Calculated properties

At the DFT-r2SCAN level, IrMn₃N in P6₃/mmc, #194 shows a net spin moment of 0.68 μB per atom. At the DFT-PBEsol level, GeHf₂ in I4/mcm, #140 (-1.2% biaxial strain parallel to (001)) shows a strain along the (001) plane normal of 0.678 %. At the rSCAN level, β-CrO₄P (remark: not the ground state) shows a calculated electronic band gap of 1.67 eV. According to r2SCAN+rVV10, hexagonal CW has a V/N of 10.4 Å³ per atom. Experimentally, it has a volume of 10.32 Å³/atom (diffraction). At the optB86b-vdW level, Ga₂MgS₄ in P-3m1, #164 shows a heat of formation of -0.96 eV/atom. According to DFT-PBE, CaPb3 in Pm-3m has a V/N of 30.5 Å³ per atom. As measured, CaPb3 (Pm-3m) has a volume of 29.25 Å³/atom (diffraction). According to DFT-r2SCAN, C₄CoLu₂Sc in Immm, #71 has a shear modulus μ of 118.5 GPa and a Young's modulus E of 291 GPa. At the r2SCAN+rVV10 level, CaH₂Pd in P4/mmm, #123 shows a heat of formation of -0.62 eV/atom. At the DFT-HSE06 level, BiKMg in P4/nmm, #129 shows a calculated electronic band gap of 1.00 eV. Experimentally, BiKMg (P4/nmm) has a band gap of 0.02 eV (single crystal, 5.2 K, scanning tunnelling spectroscopy). At the MACE-MPA-0+D3(BJ) (machine-learned potential) level, a sheet of CdI2-type I₂Mg (3-layer slab) shows a cleaving energy of 0.22 J/m^2. According to DFT-PBEsol, HT-CoLiO₂ has a G_Hill of 92.11 GPa, a VRH Young's modulus of 231.9 GPa, a stiffness matrix element C11 of 369.3 GPa, a stiffness matrix element C12 of 113.5 GPa and a stiffness matrix element C13 of 75.89 GPa. Experiment gives it a shear modulus of 80 GPa (pulse-echo ultrasound) and a Young's modulus of 191 GPa (nanoindentation). According to DFT (LDA), α-N₂SZr₂ (+2% (0001) biaxial strain, out-of-plane dimension fixed) has a calculated minimum direct band gap of 1.454 eV. At the DFT-r2SCAN level, Sr2Bi2MnO6 in Imm2 shows a maximum local magnetic moment of 3.27 Bohr magnetons, a μ_0M_s of 0.00 T, a magnitude of the spin polarisation P at the Fermi energy of 0.0 % and an energy of the lowest non-ferromagnetic order relative to the ferromagnetic state of -11 meV per magnetic atom. According to DFT (LDA), AlBNP in P3m1 (+1% uniaxial strain along [11-20]) has an average electron effective mass of 0.42 m0. According to DFT-PBE, Na2Te in Fm-3m (-0.8% biaxial strain in the (001) plane) has an average electron effective mass of 0.22 m0. According to PET-OMAD-S (machine-learned potential), ordered Cs₀.₂₅K₀.₇₅H in Pm-3m, #221 has a heat of formation of -0.19 eV/atom. At the DFT-PBE level, rock-salt ScN in Fm-3m shows a density of states N(E) averaged over approximately EF ± 0.2 eV of 0.022 states/eV per atom. At the DFT-r2SCAN level, F₆MnV in P2₁/c, #14 shows a heat of formation of -3.08 eV/atom. At the DFT-PBEsol level, ordered CuIn₀.₅Ga₀.₅O₂ in R-3m, #166 shows a V/N of 12.3 Å³ per atom. At the DFT-r2SCAN level, C₂Ta₃W in P3m1, #156 shows a softest optical mode frequency at q = 0 (negative if unstable) of 72.99 cm-1. At the PBE+D3(BJ) level, AlBaGeH in P3m1, #156 (at a pressure of 4 GPa) shows a softest optical mode frequency at q = 0 (negative if unstable) of 123.8 cm-1. At the anisotropic Eliashberg theory in PBEsol level, AuBi2 in Pa-3 shows an anisotropic Eliashberg Tc of 1.7 K. At the DFT-r2SCAN level, Sb₂V in I4/mcm, #140 (in the TiSb₂ lattice) shows a net spin moment of 0.33 μB per atom. According to DFT-HSE06, ordered Ga₂Ge₀.₅Si₀.₅S₂ in P3m1, #156 has a calculated Eg^dir of 1.36 eV.